DFT results

PBEsol run on HfCu₂ [I4/mmm] finished: mean atomic volume = 14.6 Å3/atom
BLYP run on Na₂B₈O₁₃ [P2₁/c] finished: mean atomic volume = 11.7 Å3/atom; vs measured: volume 10.70 Å³/atom (diffraction)
r2SCAN+rVV10 run on BaSbO₂Br [Cmcm] finished: mean atomic volume = 21.8 Å3/atom
r²SCAN run on Zr3Au2Ga4 [C2/m] finished: mean atomic volume = 18.1 Å3/atom
r2SCAN+U run on Y₂₄Cu₇RuO₄₈ [P1] finished: mean atomic volume = 13.0 Å3/atom
r²SCAN run on La2Zn [C2/m] finished: mean atomic volume = 30.1 Å3/atom
PET-OMat-S (machine-learned potential) run on W2Co6Al3Cu [I4mm] finished: mean atomic volume = 12.0 Å3/atom
r²SCAN run on MnTiVS4 [Cm] finished: mean atomic volume = 17.7 Å3/atom